DFT results

With DFT-LDA, we obtain for GeBi₂Te₄ (R-3m) (+2% biaxial strain in the (10-10) plane, other dimensions held) (remark: doubtful) a directionally averaged hole effective mass (harmonic mean) of 0.304 m₀.

With HSEsol, we obtain for Ti₇Nb₃ (C2/m) an average DOS within approximately ±0.2 eV of the Fermi level of 1.083 states/eV per atom.

Calculations on EuB₆ (Pm-3m) with r²SCAN yield an electronic DOS at the Fermi energy of 0.27 per eV per atom.

Calculations on Ti₂NbCN₂ (110) (I4/mmm) (8.6 Å film) with GGA-PBEsol yield an E_vac − EF of 3.23 eV.

With r2SCAN+rVV10, we obtain for SrAt₂ (P-3m1) (at 300 K) a κL of 0.89 W/m-K, a lattice thermal conductivity without isotope scattering of 0.89 W/m-K, a lattice thermal conductivity κL for 100 nm grains of 0.72 W/m-K, a phonon thermal diffusivity of 1.0 mm²/s, an isochoric heat capacity Cv of 0.85 MJ/(m³ K) and a heat-capacity-weighted anharmonic phonon linewidth as a percentage of frequency of 2.4.

With r²SCAN, we obtain for Mg₅Ru (C2/m) a Ru 4d electron count per atom (filled states) of 8.2 and a DOS-weighted average of E − EF over occupied Ru 4d states of -1.43 eV.

With GGA-PBEsol, we obtain for K substituting for Cs in Cs2NaErF6 (I4/mmm) (1 in 6) (remark: not the ground state; doubtful: a reported test of magnetic order or of stability may not show what is said of it) a total magnetization of the cell of 9 μB.

With r²SCAN, we obtain for ReSi₂O₃(PO₄)₃ (P-1) an energy offset between the first and second valence bands of 0.04 eV.

Calculations on YScMgAg (P4mm) with r²SCAN yield an average Bader volume of Y of 20.0 Å3, an average Bader volume of Sc of 15.1 Å3, an average Bader volume of Mg of 25.2 Å3 and an average Bader volume of Ag of 33.8 Å3.

Calculations on Cu(111) on top of Mg-terminated KMgF₃(001) with r2SCAN+rVV10 (remark: this method failed a lab check: a work of adhesion's change between two substrates) yield a work of separation W_sep of 0.49 J/m2, an adhesion energy Wad (capped at twice the metal's surface energy) of 0.49 J/m2 and an equilibrium wetting angle θeq of 137 °.

Calculations on MoSi2-type Ti2Pd (I4/mmm) (-1.5% uniaxial strain along [100]) with r²SCAN yield an average DOS within approximately ±0.2 eV of the Fermi level of 0.602 states/eV per atom, an average vF of 4.332 10⁵ m/s, a strain energy Es of 1.835 meV/atom and a uniaxial normal stress (compression negative) of -2.363 GPa.

Calculations on Ni₃S (Cmcm) with HSE (remark: doubtful: it relaxed to a cell whose proportions differ from the given one's by over 8%) yield a calculated bandgap of 0.00 eV.

With GGA-PBEsol, we obtain for Cd₄Zn₂S₃Te₃ (P3m1) (remark: without LO-TO splitting) a highest phonon wavenumber at q = 0 (without LO–TO splitting) of 314 cm^-1.

Calculations on Fe2TaTe3 (P21/m) (at 600 K) with r2SCAN+rVV10 (remark: metallic, and in good metals electrons carry most of the heat; the lattice part leaves out scattering by electrons, so may be too high) yield a lattice thermal conductivity (κl) along [100] of 0.74 W/m-K, a lattice thermal conductivity κl in the b direction of 1.8 W/m-K and a phonon thermal conductivity parallel to c of 1.2 W/m-K.

With MVS, we obtain for NiAl (P2₁3) an average DOS within approximately ±0.2 eV of the Fermi level of 0.353 states/eV per atom.

With HSE, we obtain for Y₆MgS₈ (Fm-3m) a calculated bandgap of 0.00 eV.

With r²SCAN, we obtain for Ca₃Ga₃SbSi₂O₁₄ (P321) a high-frequency relative permittivity of 3.14, a refr. index of 1.77, a linear birefringence of 0.028, an optical reflectivity at photon energies below Eg of 0.078, an αe of 28.2 Å³ per formula unit and a highest polar LO phonon frequency of 1037 cm^-1.

With r2SCAN+rVV10, we obtain for orthorhombic MgSiN₂(010)/wurtzite-derived Zn₂PN₃(100) a work of separation W_sep of 3.60 J/m2, a smallest cross-interface atomic separation of 1.85 Å and an interface dipole (ID) of 0.220 eV.

With r2SCAN+rVV10, we obtain for NiAuGa (001) (P4mm) (no spin) a surface energy γ of 1.19 J/m2.

With r2SCAN+rVV10 shifted to the HSE06 gap, we obtain for InS (R3m) a real part of the refractive index at 589 nm with the electric field perpendicular to c of 2.71 and a refractive index along the c axis at 589 nm of 2.93.

With SevenNet-l3i5 (machine-learned potential), we obtain for ScSbNi₂O₆ (R3) (-1% biaxial strain in the (11-20) plane) (remark: not the ground state) a lowest Γ-point phonon frequency excluding acoustic modes (imaginary reported as negative) of 156.6 cm^-1.

Calculations on LiNbO₃ (P4mm) with sX-LDA yield a calculated bandgap of 3.30 eV. In the lab, LiNbO3 (R3c) shows a band gap of 3.95 eV (optical absorption).

Calculations on SrP₄ (P2₁/c) with GGA-PBEsol yield a lowest Γ-point phonon frequency excluding acoustic modes (imaginary reported as negative) of 30.78 cm^-1.

With r2SCAN+rVV10, we obtain for ZnSnSbAs (I2₁2₁2₁) a C11 of 82.5 GPa, a C12 of 43.4 GPa, a C13 of 42.4 GPa, a C22 of 82.3 GPa, a C23 of 42.2 GPa and a C33 of 84.2 GPa.

Calculations on sulvanite-type Cu₃VSe₄(100)/matlockite-type NdOCl(001) with r2SCAN+rVV10 yield a smallest cross-interface atomic separation of 2.35 Å.

With r²SCAN, we obtain for NiRu₃ (P6₃/mmc) a magnetic moment per atom of 0.00 Bohr magnetons per atom.

With PBEsol+D3(BJ), we obtain for CsSnFBr₂ (P2₁/m) a calculated minimum direct energy gap of 2.694 eV.

With r2SCAN+rVV10 with HSE06 band edges, we obtain for the Vac_Cd defect in ordered Hg₀.₂₅Cd₀.₇₅Se (P-43m) (in the growth that favours it most) (remark: further charges may be stable) an E_form at the VBM (q = +4) of 1.74 eV, an E_form at the VBM (q = +2) of 1.37 eV, an E_form at the VBM (q = 0) of 1.77 eV and an E_form at the VBM (q = -2) of 2.85 eV.

With r²SCAN, we obtain for Hf2ON2 (P1) an effective electron mass at 12° to the [10−1] direction of 0.67 m₀, a conduction-band effective mass 13° off the ac-plane normal of 0.72 m₀ and an effective electron mass at 5° to the [101] direction of 0.80 m₀.

With r2SCAN+rVV10 shifted to the HSE06 gap, we obtain for C₆H₉ClN₂O₆P₂ (P-1) a principal refractive index at 589 nm (29° from a) of 1.58, an index of refraction at 8° to the b-axis for a wavelength of 589 nm of 1.85 and a refractive index at 49° from [001] at a wavelength of 589 nm of 1.94.

Calculations on Ag₂GeSiS₄ (Pmn2₁) with r²SCAN (remark: signs depend on the cell's orientation) yield a piezoelectric stress coefficient e15 of 0.64 C/m2, a piezoelectric stress coefficient e24 of -0.20 C/m2, a piezoelectric stress coefficient e31 of 0.07 C/m2, a piezoelectric stress coefficient e32 of -0.10 C/m2 and a piezoelectric stress coefficient e33 of 0.26 C/m2.

With SevenNet-l3i5 (machine-learned potential), we obtain for BiS₂ (C2/c) a volume per atom of 25.6 Å³ per atom.